First-principles data

Calculations on kesterite copper zinc germanium sulfide in I-4, no. 82 (using the r²SCAN-relaxed structure) with HSE06 with spin-orbit coupling yield a computed band gap of 1.90 eV. When it is measured, the band gap is 1.85 eV (kesterite, direct).
With r²SCAN, we obtain for Ca8CuZn2 in Cm a computed band gap of 0.00 eV.
With r²SCAN+rVV10, we obtain for trigonal Hf4SnSe5Te5 in P3m1, no. 156 a computed band gap of 0.00 eV.
With MS-PBEl, we obtain for trigonal Ge5C in P3m1, no. 156 a computed band gap of 0.00 eV.
Calculations on triclinic InPS3Se in P1, no. 1 (uniaxially strained by +3% along [001]) with GW (G0W0@HSE06) yield a computed band gap of 3.73 eV.
Calculations on Ba2US6 in P42/nmc with HSE06 yield a computed band gap of 1.86 eV.
With r²SCANh, we obtain for orthorhombic strontium cobalt oxide Sr2Co2O5 in Ima2, no. 46 a computed band gap of 2.04 eV.
With HSE06, we obtain for the (101) facet of tetragonal Ni5Cu intermetallic in P4/mmm, no. 123 (d_slab = 4.8 Å) a computed band gap of 0.00 eV.
Calculations on tetragonal PtRh3 intermetallic in P4/mmm, no. 123 (cell parameters taken from PtAu3) with HSE06 yield a computed band gap of 0.00 eV.
Calculations on trigonal rubidium nickel chromium fluoride RbNiCrF6 in P312, no. 149 with HSE06 yield a computed band gap of 5.75 eV.
With G0W0@PBE, we obtain for orthorhombic lanthanum lutetium selenide La3LuSe6 in Pnnm, no. 58 (based on the r²SCAN-rVV10 crystal structure) a computed band gap of 1.28 eV. Experiment gives it a band gap of 1.26 eV (powder, diffuse reflectance).
Calculations on monoclinic Cs2H2Po in C2/c, no. 15 with r²SCAN+rVV10 yield a computed band gap of 2.82 eV.
With HSE06, we obtain for triclinic Cu2AlGaSSe3 in P1, no. 1 a computed band gap of 1.99 eV.
Calculations on orthorhombic Mg4NiRhCo2Sb4 in I222, no. 23 with HSE06 yield a computed band gap of 0.00 eV.
Calculations on orthorhombic lead uranate (PbUO4) in Pbcm, no. 57 with HSE06 yield a computed band gap of 3.14 eV.
With HSE06, we obtain for monoclinic copper indium hafnium selenide CuInHfSe3 in P21/m, no. 11 a computed band gap of 1.07 eV.